compound, source, static permittivity
CdO (Fm-3m), experimental, 18.1
"CuInSe2 (I-42d, along c)", experimental, 12.09
"Bi2TeO5 (Aem2, along b, 295 K)", experimental, 70